Calculated properties

DFT (r2SCAN) run on TbPd2Cu3 (space group P6/mmm) finished: bulk modulus = 136 GPa
DFT (r2SCAN) run on MnFe3Rh4 (space group P4/mmm) finished: bare conduction-electron plasma energy E_p = 4.96 eV, solar-weighted absorptance of an optically thick sample = 42 %, visible light transmission (VLT) through a 10 nm film = 13 %, hyperbolic bandwidth = 0.00 eV, average interband ε₂ between 800 and 2500 nm = 19
DFT (r2SCAN) run on rhombohedral Ti2Cr3Si (space group R-3m) finished: theoretical band gap E_g = 0.00 eV
DFT (r2SCAN) run on tetragonal Sc2NiAu (space group P4/mmm) finished: bare conduction-electron plasma energy E_p = 6.36 eV, energy of the lowest-lying plasmon = 12.48 eV, −Re(ε)/Im(ε) at a wavelength of 633 nm = 0.10, solar-weighted absorptance of an optically thick sample = 40 %, visible light transmission (VLT) through a 10 nm film = 50 %, hyperbolic bandwidth = 0.00 eV
HSE06+SOC run on ZnxMg1−xSe (x = 0.8125)/Zn0.25Mg0.75S0.9375Te0.0625 heterostructure, pseudomorphic on ZnSe(001) finished: conduction band offset of Zn0.25Mg0.75S0.9375Te0.0625 with respect to Zn0.8125Mg0.1875Se = 0.351 eV, valence band offset of Zn0.8125Mg0.1875Se with respect to Zn0.25Mg0.75S0.9375Te0.0625 = 0.558 eV, theoretical energy gap of Zn0.8125Mg0.1875Se = 2.490 eV, theoretical energy gap of Zn0.25Mg0.75S0.9375Te0.0625 = 3.399 eV
DFT (r2SCAN) run on monoclinic Ca8NiZn2 (space group C2/m) finished: Ni 3d orbital occupancy per atom = 9.2, DOS-weighted average of E − E_F over occupied Ni 3d states = -1.52 eV, Zn 3d orbital occupancy per atom = 10, DOS-weighted average of E − E_F over occupied Zn 3d states = -7.27 eV
hybrid DFT (HSE06) run on TlGa4AlP6 (space group P3m1) finished: Debye temperature from elastic constants = 396.1 K
r2SCAN+rVV10 with HSE06 band edges run on monoclinic Ba2GeTe2Se2 (space group P21/m), antimony dopant on a germanium site, in the growth that favours it most finished: formation energy ΔE_f with the Fermi level at the center of the bandgap = 0.79 eV
DFT (PBEsol) run on tetragonal UCu2Si2 (space group P4/nmm), +2% biaxial strain in the (100) plane finished: net magnetization = 0.45 μB/atom; vs experiment: unstrained UCu2Si2 (I4/mmm): saturation moment per atom 0.31 μB (single crystal, 4.2 K, magnetisation)
DFT (r2SCAN) run on Tc electrode on amorphous HfSiO4 (remark: a learned potential made the glass; this method failed a lab check: effective work function on HfO₂) finished: eWF = 4.26 eV
PBEsol+SOC run on trigonal HfZr2N3 (space group P-3m1) finished: ω_p = 8.3 eV, r.m.s. band velocity at the Fermi level = 0.98 ×10⁶ m/s, logarithmic average phonon frequency ω_log = 31 meV, Allen–Dynes root-mean-square phonon frequency ω_2 = 41 meV, EPC constant λ × second moment of the phonon energy ⟨ω²⟩ = 1100 meV², phonon energy at which the cumulative electron-phonon coupling λ(ω) reaches half its total = 26 meV
r2SCAN, from the optical spectrum run on tetragonal Sc2Pt4GaGe (space group P4/mmm) finished: Drude plasma frequency = 3.31 eV